Computed values

With DFT (r2SCAN), we obtain for cubic Li₂PtAl (F4̄3m) a cell volume per atom of 14 Å^3/atom. As measured, it has a volume of 13.47 Å³/atom (diffraction).